Y<sub>6</sub>BaSi<sub>3</sub>B<sub>6</sub>O<sub>24</sub>F<sub>2</sub> (P3m1) by r2SCAN -> K<sub>0</sub> 149 GPa
KLiInCl3 (P21/m) by r2SCAN+rVV10 -> E<sub>form</sub> -1.76 eV per atom
Pt<sub>2</sub>Ni<sub>3</sub>La (P6/mmm) by r2SCAN -> L* 82, colour parameter a* 1, CIELAB yellow-blue coordinate b* 4, C* value in CIELAB color space 4
InCr3Se3 (P63/m) by r2SCAN shifted to the HSE06 gap -> n<sub>o</sub>(589 nm) 3.83, refractive index n<sub>c</sub> at 589 nm 3.40
L21 SnTiNi<sub>2</sub>(111), a half layer of Sn termination above Ni by r2SCAN -> perpendicular relaxation of the outermost tin atoms away from the slab's central plane -0.10 Å
C5H3BrN2S (P21/c) by r2SCAN+rVV10 -> per-atom electron population of the occupied C(2p) states 2.6, centroid of the occupied C 2p PDOS (E<sub>VBM</sub> = 0) -5.20 eV, per-atom electron population of the occupied H(1s) states 0.6, centroid of the occupied H 1s PDOS (E<sub>VBM</sub> = 0) -7.43 eV, per-atom electron population of the occupied N(2p) states 3.6, centroid of the occupied N 2p PDOS (E<sub>VBM</sub> = 0) -5.25 eV
TaON(100) [P2<sub>1</sub>/c] covered by MgS(100) [Fm-3m] by r2SCAN+rVV10 -> work of separation 1.16 J/m^2, minimum atom–atom distance between film and substrate 1.99 Å, dipole potential step across the interface -1.43 eV
Ga<sub>3</sub>RhY<sub>3</sub> (C2/m) by r2SCAN -> worst-axis ρ<sub>0λ</sub> 64.3 ×10⁻¹⁶ Ω m²
GaCaSrGeN (P2<sub>1</sub>/m) by r2SCAN -> second-order elastic constant C<sub>44</sub> 34.9 GPa, second-order elastic constant C<sub>55</sub> 35.8 GPa, second-order elastic constant C<sub>66</sub> 34.9 GPa, second-order elastic constant C<sub>15</sub> 5.2 GPa, second-order elastic constant C<sub>25</sub> 5.4 GPa, second-order elastic constant C<sub>35</sub> 10.7 GPa
ZnGaAlSe4 (I-4) by r2SCAN -> zinc phonon band centre 146 cm^-1, gallium phonon band centre 175 cm^-1, aluminum phonon band centre 309 cm^-1, selenium phonon band centre 153 cm^-1
Al<sub>2</sub>Sr<sub>2</sub>BaSb<sub>4</sub> (C2/m) by r2SCAN+rVV10 -> second-order elastic constant C<sub>46</sub> -4.0 GPa
In<sub>5</sub>Ir<sub>2</sub>Sr (Immm) by r2SCAN -> free-carrier plasma energy without interband screening 4.19 eV, minimum principal-axis bare plasma energy ħω_p,min 3.87 eV, lowest plasmon energy 12.14 eV, −Re(ε)/Im(ε) at a wavelength of 633 nm 0.18, solar absorptance of an opaque sample 41 %, T<sub>vis</sub> of a 10 nm film 27 %
SnZnNb<sub>4</sub>C<sub>2</sub> (P-6m2) by r2SCAN -> wavelength of the dip in reflectivity 460 nm, reflectivity at the bottom of the spectral dip 45 %
Zn<sub>3</sub>Y<sub>2</sub> (Cmcm) by r2SCAN+rVV10 (remark: the magnetic order is undecided) -> maximum local magnetic moment 0.17 Bohr magnetons, μ<sub>0M</sub> 0.05 T, abs((N_↑ − N_↓)/(N_↑ + N_↓)) at E<sub>F</sub> 20 %, FM stabilisation energy against the most favourable competing order 2 meV per magnetic atom
TaMo3Si2Ge6 (Pm), neutral Mo vacancy (next to 7 Ge and 2 Si), 24-atom cell by r2SCAN -> average outward relaxation of the first-neighbor shell around the defect -0.015 Å, maximum atomic displacement in the host lattice 0.254 Å
Pt<sub>8</sub>Re (I4/mmm) by r2SCAN -> crystal density 21.21 g cm⁻³, ⟨d<sub>NN</sub>⟩ 2.720 Å, length of lattice vector a 8.368 Å, c-axis length 3.906 Å, avg. NN distance at the Re site (12 neighbors) 2.734 Å
Pt<sub>3</sub>Ru (P4/nmm) by r2SCAN -> atomic volume 14.8 A^3/atom
Cu<sub>4</sub>La<sub>3</sub>As<sub>4</sub>O<sub>2</sub>(105) (I4/mmm) by r2SCAN -> surface energy γ 0.78 J/m^2
HoMoO4F (P21/c), at 300 K by r2SCAN -> median free path ℓ of the phonons that carry heat 25 nm, median phonon group velocity (heat-carrying modes) 2.4 km/s, median phonon lifetime (heat-carrying modes) 9.3 ps
Cu<sub>2</sub>Pt<sub>7</sub> (P-31m), neutral missing Pt atom (VPt) (next to 6 Cu and 6 Pt), 27-atom cell, Pt-rich growth conditions by r2SCAN+SOC (remark: doubtful: it includes the strain energy of another functional's geometry) -> defect formation enthalpy ΔH<sub>f</sub> 1.20 eV
MoS<sub>2</sub>(0001) [R3m] covered by Ta<sub>2</sub>N(0001) [P-31m] by r2SCAN+rVV10 -> minimum atom–atom distance between film and substrate 2.46 Å, dipole potential step across the interface -0.06 eV
IrNi (P4/mmm) by r2SCAN -> maximum local magnetic moment 0.54 Bohr magnetons, μ<sub>0M</sub> 0.00 T, abs((N_↑ − N_↓)/(N_↑ + N_↓)) at E<sub>F</sub> 0.00 %, FM stabilisation energy against the most favourable competing order -7 meV per magnetic atom
Ga<sub>2</sub>Fe<sub>2</sub>YC (P4/mmm), neutral antisite C on the Ga sublattice (CGa), 24-atom host supercell by r2SCAN (remark: doubtful: the cells may be in different spin or electronic states, so their differences needn't come from the stated change) -> D(E) averaged from about 0.4 eV below to about 0.4 eV above E<sub>F</sub> 0.455 states/eV per atom, M<sub>tot</sub> per cell 13.88 Bohr magnetons
MnKBr<sub>4</sub> (P-1) by HSE06 -> theoretical bandgap energy 1.31 eV
FeBa<sub>2</sub>TlO<sub>5</sub> (Cmc2<sub>1</sub>) by r2SCAN+U -> E<sub>form</sub> -2.06 eV per atom
Al<sub>7</sub>Au<sub>4</sub>La<sub>3</sub> (C2/m) by r2SCAN -> E<sub>form</sub> -0.71 eV per atom
ZrC (P6/mmm), at the lattice parameters of ZrO by SevenNet-0 (machine-learned potential) (remark: without LO-TO splitting) -> maximum zone-center phonon frequency (no LO-TO splitting) 864 cm^-1
BaAl2Si2 (I4/mmm) by SOGGA -> atomic volume 20.7 A^3/atom [lab value: BaAl2Si2 (Pnma): volume 23.16 Å³/atom (298 K, diffraction)]
Pb<sub>3</sub>MgSe<sub>2</sub>Te<sub>2</sub> (R3m), (10-10)-plane biaxial strain: -2% by PET-OMat-S (machine-learned potential) -> strain energy 4.657 meV per atom, average in-plane normal stress (+ tensile, − compressive) -1.258 GPa
RuTe<sub>2</sub>(111) [Pa-3] covered by YNi<sub>2</sub>(111) [Fd-3m] by r2SCAN+rVV10 (remark: this method failed a lab check: work of separation) -> work of separation 2.97 J/m^2
CuNaH<sub>3</sub> (P-1) by r2SCAN -> hole mass 5° off the a-axis 0.53 m_0, hole effective mass along a direction 7° from [01−1] 1.9 m_0, hole effective mass along a direction 13° from [011] 2.4 m_0
Cu2NiSiO5 (C2/m) by harmonic phonons (r2SCAN+U, with PBEsol+U's Born charges) -> RMS displacement of Cu along one axis at 298 K (r2SCAN+U) 0.081 Å, centroid of the Cu partial vibrational DOS (r2SCAN+U) 209 cm^-1